Computed values

We ran r2SCAN with HSE06 band edges on a substitutional F impurity at the O site (F_O) in orthorhombic LiCl·H2O in Cmcm (in the growth that favours it most) and found that its midgap formation energy is 2.43 eV. When cubic Si1 Tc2 Ti1 in Fm-3m is calculated with r2SCAN, the total magnetic moment per atom is 0.00 μ_B/atom. We ran r2SCAN+rVV10 on CaZrBi2 in R-3m and found that its calculated fundamental gap including spin–orbit effects is 0.00 eV. We ran r2SCAN on tetragonal Ce3 Cl1 Ga4 in I4/mcm and found that its electric field gradient Vzz at Ga is 3.96 ×10²¹ V/m², its electric field gradient asymmetry η at the gallium nucleus is 0.36, its magnitude of CQ(Ga) is 16.4 MHz, its highest zero-field quadrupole resonance frequency of the Ga nuclei is 8.35 MHz, its electric field gradient Vzz at Cl is -1.38 ×10²¹ V/m² and its electric field gradient asymmetry η at the chlorine nucleus is 0.06. We ran r2SCAN+rVV10 on monoclinic C1 Sc1 Y1 in C2/m and found that its Y 4d orbital occupancy per atom is 1.9, its Sc 3d orbital occupancy per atom is 1.6, its C 2p orbital occupancy per atom is 3.5 and its centre of gravity of the occupied C 2p states with respect to the Fermi energy is -2.24 eV. When interstitial Pd in zinc-blende InP in F-43m (in the growth that favours it most) is calculated with r2SCAN+rVV10 with HSE06 band edges (remark: further charges may be stable), the formation energy at the VBM for charge state +3 is 2.25 eV, the formation energy at the VBM for charge state +2 is 1.78 eV, the formation energy at the VBM for charge state +1 is 1.35 eV and the formation energy at the VBM for charge state 0 is 1.63 eV. We ran r2SCAN on monoclinic Cs2 O6 Rb3 U1 in C2/m and found that its ΔE_hull is 57 meV per atom, its energy of cohesion is 4.32 eV per atom, its ρ is 5.28 g/cm^3 and its heat of formation with spin-orbit effects included is -2.184 eV per atom. We ran r2SCAN+rVV10 on orthorhombic As1 Sn3 in Pmm2 and found that its atomic volume is 26.4 Å³/atom. When hexagonal Na1 Nb1 O2 in P63/mmc (temperature: 300) is calculated with Boltzmann equation in PET-MAD, on a structure that the potential relaxed and DFT didn't, the average lattice thermal conductivity at room temperature from the Boltzmann transport equation with a machine-learned potential is 27.93 W/mK, the MLIP-BTE lattice thermal conductivity κL in the best-conducting direction at room temperature is 38.04 W/mK, the Boltzmann-transport lattice thermal conductivity κl along the poorest-conducting direction at room temperature from a machine-learned force field is 7.71 W/mK, the κph anisotropy ratio (max/min, 300 K, MLFF + BTE) is 4.94, the mean lattice contribution to the thermal conductivity at room temperature with all elements monoisotopic (Boltzmann equation, machine-learnt potential) is 27.94 W/mK and the MLIP-predicted mean relative line width of the phonon modes at room temperature from the Peierls-Boltzmann equation is 1.04 %. We ran PET-OMAD-S (machine-learned potential) on tetragonal La1 Pd5 Sn2 in I4/mmm and found that its G_VRH is 23.49 GPa, its E_VRH is 66.25 GPa, its maximum zone-centre phonon frequency ω_max of the modelled cell is 179.2 cm⁻¹, its ν_VRH is 0.410, its longitudinal sound velocity vl (polycrystalline) is 3.843 km/s and its isotropic aggregate VS is 1.500 km/s. We ran MACE-MPA-0 (machine-learned potential) on trigonal Pb2 S3 Sr1 in P-3m1 and found that its formation energy per atom is -1.07 eV per atom. We ran HSE06 with spin–orbit coupling on electrons in Ba(BF4)F in Pmn21 and found that its thermoelectric power at 600 K and a carrier density of 1e+18 cm⁻³ is -515 uV/K, its thermoelectric power at 600 K and a carrier density of 1e+19 cm⁻³ is -318 uV/K, its thermoelectric power at 600 K and a carrier density of 1e+20 cm⁻³ is -140 uV/K and its thermoelectric power at 600 K and a carrier density of 1e+21 cm⁻³ is -47 uV/K. When tetragonal Ir1 Ni1 O6 Sb1 in P42nm is calculated with r2SCAN+U, the one-dimensional rms displacement of Ni atoms at 0 K is 0.036 Å, the one-dimensional rms displacement of Ir atoms at 0 K is 0.024 Å, the one-dimensional rms displacement of Sb atoms at 0 K is 0.028 Å and the one-dimensional rms displacement of O atoms at 0 K is 0.052 Å. When trigonal lithium hexafluorohafnate in P-31m is calculated with r2SCAN, the atomic volume is 10.8 Å³/atom. In experiments on Li2HfF6 (P-31m), the volume is 11.06 Å³/atom (293 K, diffraction). We ran strained cells' stresses (r2SCAN) on rhombohedral K1 Sb1 Sn1 in R3m (temperature: 600, bands: hse06, carriers: electrons, doping: 19) and found that its longitudinal modulus M passed to AMSET is 45 GPa. When tetragonal Al4 Nb1 Ti5 in P4/mmm is calculated with r2SCAN, the interband ε2 at 0.5 eV is 43, the interband ε2 at 0.75 eV is 46, the interband ε2 at 1 eV is 44, the interband ε2 at 1.25 eV is 38, the interband ε2 at 1.5 eV is 31 and the interband ε2 at 2 eV is 24.